Simulation summary

Rb2BaZn2S4 (P1) by PET-MAD-S 1.6 (machine-learned potential) => volume 29 Å³ per atom
Rb2P3 (Fmmm) by r²SCAN+rVV10 => volume 31 Å³ per atom [experiment: volume 31.77 Å³/atom (diffraction)]
CdZn3O4 (R3m) by r2SCAN => volume 13 Å³ per atom
Mg4Al6O13 (I-43m) by r²SCAN+rVV10 => volume 12 Å³ per atom